Calculations on K2MgSn (Cmcm) with r2SCAN yield a calculated density of 2.35 g/cm³, an energy above the lowest-energy combination of other phases of -36 meV atom⁻¹ and an atomisation energy per atom of 1.92 eV/atom. Calculations on MoTeSO8 (P3m1) with r²SCAN+D4 yield an E$_{form}$ of -1.49 eV/atom. With PET-OMat-S (machine-learned potential), we obtain for Re$_{2}$MoO$_{9}$ (No. 123) a C$_{44}$ of 73.83 GPa. With r2SCAN, we obtain for MgCuIn (No. 216) a net magnetic moment μ of 0.00 μ_B/atom. Calculations on Li$_{8}$Sb$_{2}$O$_{8}$(O$_{2}$) (No. 7) with HSE06 yield a theoretical min. direct gap of 3.75 eV. Calculations on Hf4TiN5 (R-3m) with r²SCAN+rVV10 yield a lowest principal plasma energy of 7.26 eV, a flat-surface absorptance averaged over the solar spectrum of 13 %, a −Re(ε)/Im(ε) at a wavelength of 633 nm of 5.13, a reflectance at 633 nm of 91 % and a reflectivity difference ΔR between polarisations at λ = 633 nm of 1 points. Calculations on rock salt MgS (uniaxially strained by +3% along [001]) with revPBE+D3(BJ) yield a volume per atom of 17.1 Å³/atom. As measured, unstrained MgS (Fm-3m) has a volume of 17.61 Å³/atom (diffraction). Calculations on W2S3Se (P-3m1) with PBE0@PBE yield a theoretical E$_{g}$ of 1.77 eV. Calculations on Ta$_{2}$GeSi$_{3}$ (No. 99) with r2SCAN yield a volume per atom of 14.9 Å³/atom. Calculations on B$_{2}$NP (No. 156) with GW (G0W0@PBE) yield a theoretical E$_{g}$ of 1.29 eV. Calculations on Ti6Nb7Mo3Cu2 (P4mm) (compare: mixture) with LDA against the same mixture yield a LDA decomposition energy (compound minus competing-phase mixture) of 29 meV atom⁻¹. With r²SCAN+U+rVV10, we obtain for VO (No. 160) a calculated density of 5.55 g/cm³ and an energy above the lowest-energy combination of other phases of 48 meV atom⁻¹. As measured, VO (rock-salt, Fm-3m) has a density of 5.758 g/cm³ (287 K). With PBEsol, we obtain for Lu2GaAlO6 (Cm) a calculated density of 7.587 g/cm³, a mean NN distance of 1.954 Å, an a-axis lattice constant of 12.23 Å, a cell length b of 3.116 Å, a length of lattice vector c of 6.531 Å and an interaxial angle β in the conventional cell of 107.4 deg. With HSE06+D3, we obtain for Tl$_{2}$CuNiFeS$_{4}$ (No. 93) an E$_{form}$ of -0.49 eV/atom. With r²SCAN+U+rVV10, we obtain for CdNi$_{2}$O$_{4}$ (No. 141) a net magnetic moment μ of 0.29 μ_B/atom. With r2SCAN, we obtain for petedunnite (CaZnSi$_{2}$O$_{6}$) a volume per atom of 11.1 Å³/atom. Measurements on it find a volume of 11.18 Å³/atom (diffraction). Calculations on MoRh$_{2}$Zn (No. 123) with isotropic Eliashberg theory in r²SCAN yield an isotropic Eliashberg T$_{c}$ (r2SCAN) of 1.5 K. Calculations on Pb$_{2}$Ta$_{3}$S$_{6}$ (No. 160) with vdW-DF-cx yield a volume per atom of 20.6 Å³/atom. Calculations on scheelite-type BaWO$_{4}$ (No. 88) with PBEsol (remark: without LO-TO splitting) yield a highest-frequency Γ mode without LO–TO splitting of 917 cm^-1. As measured, it has a highest zone-centre phonon of 924 cm⁻¹ (scheelite, tetragonal, powder, Raman). Calculations on cristobalite-type BPO$_{4}$ (No. 82) with PBEsol (remark: doubtful) yield a direction-averaged hole mass m$_{h}$ (harmonic mean) of 3.662 m₀. With PBE+D3(BJ), we obtain for an isolated sheet of HfSTe (No. 186) (1 layer thick) a cleavage energy E$_{cl}$ of 0.42 J/m². With PET-OMAD-S (machine-learned potential), we obtain for ZrP (Fm-3m) (remark: without LO-TO splitting) a highest-frequency Γ mode without LO–TO splitting of 329 cm^-1. With PBEsol, we obtain for epsilon-TiH$_{2}$ (+2.25% shear, axes [001] and [110]) (remark: without LO-TO splitting) a highest-frequency Γ mode without LO–TO splitting of 1371 cm^-1. Calculations on ilmenite-type MgSiO$_{3}$ (at 9 GPa) with PBEsol yield a CBM effective mass of 0.41 m₀. Calculations on Th$_{3}$Si$_{4}$Cl$_{2}$ (No. 164) with r²SCAN+rVV10 yield a net magnetic moment μ of 0.00 μ_B/atom. Calculations on LaAgCdAs2 (P3m1) (start: r²SCAN) with G0W0@r²SCAN yield a smallest direct energy gap from single-shot GW with r²SCAN orbitals and eigenvalues of 0.82 eV and a direct QP gap minus fundamental QP gap (G_0W_0 from r2SCAN) of 0.00 eV. Calculations on GaAl$_{2}$B$_{2}$N$_{5}$ (No. 8) with WC (remark: doubtful: it includes the strain energy of another functional's geometry) yield an E$_{form}$ of -0.95 eV/atom. With r2SCAN, we obtain for LiSrF3 (Pm-3m) a calculated density of 4.53 g/cm³, an energy above the lowest-energy combination of other phases of 43 meV atom⁻¹ and an atomisation energy per atom of 4.97 eV/atom. Calculations on CsTc$_{2}$P$_{2}$ (No. 139) with PBE yield a calculated density of 5.64 g/cm³, an energy above the lowest-energy combination of other phases of 61 meV atom⁻¹, an atomisation energy per atom of 4.71 eV/atom and a D(E$_{F}$) of 0.90 per eV per atom. With PBE, we obtain for Ca$_{3}$Rh$_{8}$B$_{6}$ (No. 69) a bulk modulus K of 169 GPa. Calculations on InAlAsSb (No. 17) with PBE yield an E$_{form}$ of -0.21 eV/atom. Calculations on BaRh$_{3}$Be$_{2}$ (No. 191) with PBE yield a calculated density of 8.24 g/cm³, an energy above the lowest-energy combination of other phases of 81 meV atom⁻¹, an atomisation energy per atom of 4.78 eV/atom and a D(E$_{F}$) of 0.44 per eV per atom.